First-principles data

1. CsBeInI4 (cesium beryllium indium iodide) (P21/m, monoclinic): r2SCAN+rVV10 energy above the convex hull 4 meV atom⁻¹, cohesive energy per atom 2.84 eV per atom, calculated density 4.65 g/cc, formation energy with SOC -0.946 eV per atom
2. Sc3RuGaAl2Ge2 (Amm2, orthorhombic): r²SCAN elastic stiffness C11 208 GPa, elastic stiffness C12 74.0 GPa, elastic stiffness C13 79.1 GPa, elastic stiffness C22 197 GPa, elastic stiffness C23 49.9 GPa, elastic stiffness C33 192 GPa
3. Y8ZnTe4S3 (R-3m, rhombohedral): r2SCAN+rVV10 volume 25 Å³ per atom
4. AlxGa1−xAs (x = 0.5)/In0.3125Al0.25Ga0.4375As0.25P0.75 interface grown on GaAs(001): HSE06+SOC conduction-band edge of In0.3125Al0.25Ga0.4375As0.25P0.75 above that of Al0.5Ga0.5As -0.0851 eV, valence-band edge of Al0.5Ga0.5As above that of In0.3125Al0.25Ga0.4375As0.25P0.75 0.190 eV, calculated energy gap of Al0.5Ga0.5As 1.96 eV, calculated energy gap of In0.3125Al0.25Ga0.4375As0.25P0.75 2.06 eV
5. C2F4 (P21/c): r2SCAN+rVV10 avg. Bader vol. (C) 6.5 Å³, avg. Bader vol. (F) 14.2 Å³
6. KTl2In3Cl6 (C2/m): r2SCAN+rVV10 hole effective mass along a direction 7° from [10−1] 0.54 m0, hole effective mass along a direction 7° from [101] 0.88 m0, b-axis hole mass mh,b 2.0 m0
7. CaPt5As (calcium platinum arsenide) (P4/mmm, tetragonal): r²SCAN distance between the nearest platinum and arsenic atoms 2.52 Å, distance between the nearest calcium and platinum atoms 2.84 Å
8. cubic YPt3(100) on a rhombohedral RbSmSe2(10-11) substrate: r2SCAN+rVV10 shortest interfacial contact distance 2.42 Å, interface dipole 1.91 eV
9. Sc2MoN4 (scandium molybdenum nitride) (Fddd, orthorhombic): MS-B86bl E_form -1.0 eV per atom
10. ordered K0.5Na0.5B6H6 (P1, triclinic): r²SCAN 3p-projected electron count per K site in the occupied bands 6.0, mean energy of the filled potassium 3p states measured from the valence band edge -11.84 eV, 2p-projected electron count per B site in the occupied bands 2.4, mean energy of the filled boron 2p states measured from the valence band edge -2.33 eV, 1s-projected electron count per H site in the occupied bands 1.0, mean energy of the filled hydrogen 1s states measured from the valence band edge -2.55 eV
11. Ti2Nb5 (I4/mmm): r²SCAN θCW 142 K
12. Ge2SiAs3 (C2/m, monoclinic): r2SCAN+rVV10 shifted to the HSE06 gap long-wavelength limit of the optical refractive index n∞ 3.42, ε∞ 11.7, refractive index at a wavelength of 589 nm 4.05, long-wavelength birefringence 0.111, refractive-index anisotropy at 589 nm 0.137, lowest photon energy with direct absorption coefficient α_dir ≥ 1 μm⁻¹ 1.56 eV
13. A-site-ordered perovskite ErCu3Fe4O12: r2SCAN+U (remark: 4f levels left out; 4f moments left out) calculated V(∂Eg^dir/∂V) 1.74 eV, d(log moment)/d(log volume) 0.14, bulk modulus under hydrostatic loading 213 GPa
14. C8H9BrF3NO (P1, triclinic): r2SCAN+rVV10 elastic stiffness C24 -0.3 GPa, elastic stiffness C25 0.2 GPa, elastic stiffness C26 -0.7 GPa, elastic stiffness C34 -1.6 GPa, elastic stiffness C35 0.1 GPa, elastic stiffness C36 0.1 GPa
15. CsSnSe3 (cesium tin selenide) (P-1, triclinic): r2SCAN+rVV10 with HSE06 band edges EC − EF at the n-type dopability limit -0.15 eV
16. intermetallic Rh4CuAl5 (P4/mmm, tetragonal), +2.4% biaxial strain in the (001) plane: LAK (remark: doubtful) N(E) within ~0.2 eV of EF 0.299 states/eV per atom
17. Sb2SeS2 (R-3m, rhombohedral), sulfur vacancy (VS): HSE (remark: further charges may be stable) transition level ε(2+/+) measured from the VBM 0.88 eV, transition level ε(2+/+) measured down from the CBM 0.00 eV, transition level ε(+/0) measured from the VBM 0.88 eV, donor ionization energy (+/0) 0.00 eV
18. V4Ru4Rh5 (I4/m): r²SCAN abs. cross section per particle volume (small sphere in water, 400–700 nm) 6.2 μm²/μm³, abs. cross section per particle volume (small sphere in water, 700–1350 nm) 2.2 μm²/μm³
19. FeB-type EuCu: r²SCAN volume 25 Å³ per atom
20. Sr3PoO6 (P21/c): r²SCAN volume 16 Å³ per atom
21. layered LiCoO2 (R-3m, rhombohedral): MS2 (remark: without LO-TO splitting) highest optical phonon frequency at Γ 606 cm-1 [lab value: highest zone-centre phonon = 595 cm⁻¹ (rhombohedral layered, Raman spectroscopy)]
22. monoclinic SrBiO3(011)/hexagonal InN(10-10) junction: r2SCAN+rVV10 with HSE06 band edges valence-band edge of SrBiO3 above that of InN 0.438 eV, conduction-band edge of SrBiO3 above that of InN 0.843 eV
23. W–Mo–B glass (59 at.% W, 31 at.% Mo and 10 at.% B): r²SCAN (remark: a learned potential made the glass; some cells are partly ordered; this method failed its lab check) total thermal conductivity k (600 K) 11.6 W m⁻¹ K⁻¹
24. Ca2MnCu3Ge4 (P-4m2): r²SCAN bulk modulus B0 83 GPa